1. hexagonal close-packed Lu: r2SCAN lowest Γ-point phonon frequency excluding acoustic modes (imaginary reported as negative) 65.94 cm-1, basal-plane resistivity due to electron-phonon scattering at 300 K 74.12 uOhm cm, phonon-induced electrical resistivity in the c direction at 300 K 32.23 uOhm cm, λ_ep 0.667, electron MFP at 300 K 2.232 nm [experiment: resistivity 76.6 μΩ cm (in the basal plane, 295 K, handbook value), resistivity 34 μΩ cm (single crystal, along c, 298 K), electron–phonon coupling constant 0.31]
2. cubic Ca3PCl3, (001) in-plane biaxial strain of +1.5%: PBEsol lowest Γ-point phonon frequency excluding acoustic modes (imaginary reported as negative) 70.59 cm-1, Tr(κ_L)/3 at 300 K 3.612 W/mK, κ_ph(300 K) perpendicular to the c axis 3.348 W/mK, lattice contribution to the c-axis thermal conductivity at 300 K 4.139 W/mK, lattice thermal conductivity (κ_xx + κ_yy + κ_zz)/3 at 300 K with one isotope per element 3.658 W/mK
3. L12 TaCo3 in Pm-3m: EAM (force field) lowest Γ-point phonon frequency excluding acoustic modes (imaginary reported as negative) 157.7 cm-1
4. TiWAl2 in P4/mmm, no. 123, cell parameters taken from TiCuAl2: PET-MAD-S 1.6 (machine-learned potential) lowest Γ-point phonon frequency excluding acoustic modes (imaginary reported as negative) 180.4 cm-1
5. Ag2InAu in P4/mmm, no. 123: SevenNet-0 (machine-learned potential) lowest Γ-point phonon frequency excluding acoustic modes (imaginary reported as negative) 61.38 cm-1
6. BGaP2 in P-4m2: PET-OMAD-S (machine-learned potential) lowest Γ-point phonon frequency excluding acoustic modes (imaginary reported as negative) 157.6 cm-1, Tr(κ_L)/3 at 300 K 82.44 W/mK, κ_ph(300 K) perpendicular to the c axis 93.31 W/mK, lattice contribution to the c-axis thermal conductivity at 300 K 60.70 W/mK, lattice thermal conductivity (κ_xx + κ_yy + κ_zz)/3 at 300 K with one isotope per element 90.39 W/mK
7. antiperovskite Na3OCl: PBEsol lowest Γ-point phonon frequency excluding acoustic modes (imaginary reported as negative) 72.62 cm-1
8. ScAgSe2 in P-3m1, no. 164, (0001) in-plane biaxial strain of +0.75%: PBEsol lowest Γ-point phonon frequency excluding acoustic modes (imaginary reported as negative) 61.33 cm-1, Tr(κ_L)/3 at 300 K 1.153 W/mK, κ_ph(300 K) perpendicular to the c axis 1.292 W/mK, lattice contribution to the c-axis thermal conductivity at 300 K 0.876 W/mK, lattice thermal conductivity (κ_xx + κ_yy + κ_zz)/3 at 300 K with one isotope per element 1.155 W/mK
9. Nb2ZrTiN4 in P4mm, no. 99: PBEsol lowest Γ-point phonon frequency excluding acoustic modes (imaginary reported as negative) 98.54 cm-1
10. InGa3Se3S in P3m1, at 1 GPa: PBE+D3(BJ) lowest Γ-point phonon frequency excluding acoustic modes (imaginary reported as negative) 27.78 cm-1
11. RuCuAl2 in P4/mmm: PBEsol lowest Γ-point phonon frequency excluding acoustic modes (imaginary reported as negative) 144.7 cm-1, basal-plane resistivity due to electron-phonon scattering at 300 K 8.632 uOhm cm, phonon-induced electrical resistivity in the c direction at 300 K 11.22 uOhm cm, electron MFP at 300 K 15.48 nm
12. W2Mo in P-3m1, no. 164: EAM (force field) lowest Γ-point phonon frequency excluding acoustic modes (imaginary reported as negative) 142.6 cm-1
13. GaAlN2 in P4/mmm, no. 123: PBEsol lowest Γ-point phonon frequency excluding acoustic modes (imaginary reported as negative) 223.4 cm-1, Tr(κ_L)/3 at 300 K 25.48 W/mK, κ_ph(300 K) perpendicular to the c axis 27.15 W/mK, lattice contribution to the c-axis thermal conductivity at 300 K 22.14 W/mK, lattice thermal conductivity (κ_xx + κ_yy + κ_zz)/3 at 300 K with one isotope per element 25.62 W/mK
14. SbAsP2 in P1: PBE+D3(BJ) lowest Γ-point phonon frequency excluding acoustic modes (imaginary reported as negative) 88.14 cm-1
15. WMoSi in F-43m, no. 216: r2SCAN lowest Γ-point phonon frequency excluding acoustic modes (imaginary reported as negative) 193.6 cm-1
16. γ-TiAl in P4/mmm, no. 123, (001) biaxial strain, ε_∥ = +3%, ε_⊥ = 0: PET-OMAD-S (machine-learned potential) lowest Γ-point phonon frequency excluding acoustic modes (imaginary reported as negative) 252.5 cm-1
17. TiCuAl2 in R3m, no. 160: EAM (force field) lowest Γ-point phonon frequency excluding acoustic modes (imaginary reported as negative) 85.77 cm-1
18. Pd2BC2 in I4/mmm: PBEsol lowest Γ-point phonon frequency excluding acoustic modes (imaginary reported as negative) -43.25 cm-1
19. ZnO in F-43m, +1.5% biaxial strain in the (111) plane: PBEsol lowest Γ-point phonon frequency excluding acoustic modes (imaginary reported as negative) 369.8 cm-1, Tr(κ_L)/3 at 300 K 52.53 W/mK, κ_ph(300 K) perpendicular to the c axis 54.20 W/mK, lattice contribution to the c-axis thermal conductivity at 300 K 49.18 W/mK, lattice thermal conductivity (κ_xx + κ_yy + κ_zz)/3 at 300 K with one isotope per element 58.19 W/mK [experiment: unstrained ZnO (P63mc): thermal conductivity 54 W/(m K) (single crystal, along c, 300 K); unstrained ZnO (hexagonal, P63mc): thermal conductivity 54 W/(m K) (300 K, mean over crystal axes); unstrained ZnO (wurtzite, P63mc): thermal conductivity 60 W/(m K) (in the basal plane)]
20. CuBr in P4/nmm, on the lattice of CuI: LDA lowest Γ-point phonon frequency excluding acoustic modes (imaginary reported as negative) -42.08 cm-1
21. rock-salt TiC, shear strain of +1.12% between the [110] and [001] directions: PBEsol lowest Γ-point phonon frequency excluding acoustic modes (imaginary reported as negative) 534.1 cm-1, λ_ep 0.193, electron MFP at 300 K 22.20 nm
22. SrMg2Si2 in P-3m1, no. 164: PBEsol lowest Γ-point phonon frequency excluding acoustic modes (imaginary reported as negative) 124.8 cm-1
23. breithauptite (NiSb), uniaxial strain ε = +1.5% along [0001]: SevenNet-l3i5 (machine-learned potential) lowest Γ-point phonon frequency excluding acoustic modes (imaginary reported as negative) 109.5 cm-1
24. LaNaOS in P4/nmm, no. 129: PBE+D3(BJ) (remark: doubtful) lowest Γ-point phonon frequency excluding acoustic modes (imaginary reported as negative) 113.7 cm-1